Calculated properties

Calculations on Al₂GaAs₃ (No. 156) ((101̄0) biaxial strain, ε = -2%) with DFT (r2SCAN) yield a cell parameter along the c axis of 9.627 Å, a volumetric mass density of 4.343 g cm⁻³, a mean nearest-neighbour distance of 2.425 Å, a smallest first-neighbour distance of arsenic of 2.422 Å, a maximum first-shell As–neighbour separation r_max of 2.454 Å and an out-of-plane strain ε⊥ for the (101̄0) orientation of 1.262 %. Calculations on MAX-phase GaNb₂C ((101̄0) biaxial strain, ε = +0.8%) with DFT (r2SCAN) yield a cell parameter along the c axis of 13.66 Å, a volumetric mass density of 7.615 g cm⁻³, a mean nearest-neighbour distance of 2.346 Å, a smallest first-neighbour distance of niobium of 2.181 Å, a maximum first-shell Nb–neighbour separation r_max of 2.194 Å and an out-of-plane strain ε⊥ for the (101̄0) orientation of -0.613 %. In experiments on unstrained GaNb2C (P63/mmc), a = 3.13, c = 13.56 Å (powder) and the density is 7.73 g/cm³ (theoretical density from lattice parameters). Calculations on Y3Sc3Al2N8 (R3m) (-1.5% uniaxial strain along [1-100]) with hybrid DFT (HSE06) yield a cell parameter along the c axis of 62.74 Å, a volumetric mass density of 5.067 g cm⁻³, a mean nearest-neighbour distance of 2.216 Å, a smallest first-neighbour distance of nitrogen of 2.112 Å, a maximum first-shell N–neighbour separation r_max of 2.362 Å and an average strain perpendicular to the loading direction of 0.405 %.